Calculations on TlVF8 (space group Amm2) with r²SCAN yield a volume of 13.3 Å³/atom.
With r²SCAN, we obtain for Sc2Ni4ZnGa3 (space group P-4m2) a volume of 14.7 Å³/atom.
Calculations on HfZrTiN (space group Cm) (1 + 1 superlattice) with PBEsol yield a volume of 16.0 Å³/atom.
With optPBE-vdW, we obtain for CuAl5 (space group C2/m) a volume of 15.8 Å³/atom.
With PBEsol, we obtain for NaScS2 (space group R-3m) (+3% [11-20] uniaxial strain) a volume of 20.0 Å³/atom.
Measurements on KErTe2 (R-3m) find a volume of 34.06 Å³/atom (diffraction). Calculations on KErTe2 (space group R-3m) with PBEsol yield a volume of 34.3 Å³/atom.
With r²SCAN, we obtain for BiNi6O8 (space group Fm-3m) a volume of 10.3 Å³/atom.
Experiment gives SnO (P4/nmm) a volume of 17.46 Å³/atom (diffraction). With rev-vdW-DF2, we obtain for stannous oxide (space group P213) a volume of 18.2 Å³/atom.
Experimentally, TiRh3 (Pm-3m) has a volume of 13.96 Å³/atom (diffraction). With PBEsol, we obtain for TiRh3 (space group Pm-3m) a volume of 13.7 Å³/atom.
Experiment gives BaTiO3 (Amm2) a volume of 12.87 Å³/atom (diffraction). With PBEsol, we obtain for orthorhombic perovskite barium titanium oxide a volume of 12.7 Å³/atom.
In experiments on GaPO4 (P3121), the volume is 12.74 Å³/atom (293 K, diffraction). Calculations on gallium orthophosphate (space group I-4) with HSE06 yield a volume of 15.4 Å³/atom.
With PBEsol, we obtain for ordered K2NaAs0.5Sb0.5 (space group P-6m2) a volume of 34.3 Å³/atom.
With PET-OMat-S (machine-learned potential), we obtain for LaMn2Al5 (space group I4/mmm) a volume of 17.6 Å³/atom.
With r²SCAN, we obtain for MgHf8 (space group I4/mmm) a volume of 22.3 Å³/atom.
Calculations on tetragonal CHN (at 1.5 GPa) with rVV10 yield a volume of 11.1 Å³/atom.
With r²SCAN, we obtain for tribarium tungstate (space group R-3) a volume of 18.5 Å³/atom.
When WIr3 (P63/mmc) is measured, the volume is 14.35 Å³/atom (diffraction). With LDA, we obtain for D019 WIr3 a volume of 14.0 Å³/atom.
Calculations on Sb6S3Se2Te4 (space group Cm) (at 3 GPa) with PET-OMat-S+D3(BJ) (machine-learned potential) yield a volume of 26.3 Å³/atom.
Calculations on MgMn4Be10As10 (space group C2/m) with MS2 yield a volume of 15.3 Å³/atom.
With MACE-MPA-0 (machine-learned potential), we obtain for Ti2Co2Pd (space group P4/mbm) a volume of 13.4 Å³/atom.
With r²SCAN, we obtain for AcAgO2 (space group R-3m) a volume of 21.2 Å³/atom.
Calculations on La2Ir2Al2Ga (space group C2/m) with HSE06 yield a volume of 20.7 Å³/atom.
With r2SCAN+rVV10, we obtain for Ba2Sr4N3H3 (space group C2/m) a volume of 20.3 Å³/atom.
Calculations on Ga2Ti7O6 (space group C2/m) with r²SCAN yield a volume of 11.8 Å³/atom.